compound & space group & system & lab value & method & result \\
\hline
AuSn₄Sr₂Zn₃ & P4̄m2, tetragonal & - & - & r²SCAN & theoretical VBM–CBM gap 0.00 eV \\
HO₅PU & Cmce, orthorhombic & - & - & r²SCAN+U & convex hull distance ΔE_hull 0.0 meV per atom; mass density 5.83 g/cm³ \\
B₁₀Ba₂O₁₇ & P1̄, triclinic & - & - & r²SCAN & hole effective mass at 15° from the normal to the bc plane 5.5 m_0; hole effective mass mh* at 11° from [001] 8.2 m_0; hole mass 22° off [111̄] 12 m_0 \\
M-fergusonite PrNbO₄(110) on cubic Ge(111), lattice match 2 & - & - & - & r²SCAN+rVV10 & interfacial work of separation 1.01 J m⁻²; shortest interatomic distance across the interface 1.86 angstrom; potential step due to the interface dipole -1.64 eV \\
GdBiO3 & R-3 & - & GdBiO3 (fluorite-type cubic, Fm-3m): band gap 2.25 eV (powder, UV-Vis diffuse reflectance) & r²SCAN & theoretical Eg^dir 3.13 eV; theoretical electronic band gap Eg with SOC included 2.92 eV \\
In2GaBAs4 & Pmm2 & - & - & PET-OMAD-S (machine-learned potential) & Voigt–Reuss–Hill shear modulus 34.03 GPa; Young's modulus E in the Hill approximation 87.24 GPa; Voigt-Reuss-Hill Poisson ratio ν_VRH 0.282; empirical Vickers hardness estimate 5.138 GPa; polycrystalline longitudinal elastic wave velocity vl 4.480 km/s; S-wave velocity of the polycrystalline material 2.469 km/s \\
CoFeN₂ & R3m, rhombohedral & - & - & r²SCAN & bulk/shear modulus ratio 2.71; compressional wave velocity 5.90 km/s; vt 2.93 km/s; average elastic wave velocity vm 3.29 km/s; Debye temp. 451 K; amorphous limit of the lattice thermal conductivity 1.4 W/(m K) \\
AlGaO₂Ti₄ & P6̄m2, hexagonal & superlattice, 1/1 stacking & - & SevenNet-0 (machine-learned potential) & E_form -1.40 eV/atom \\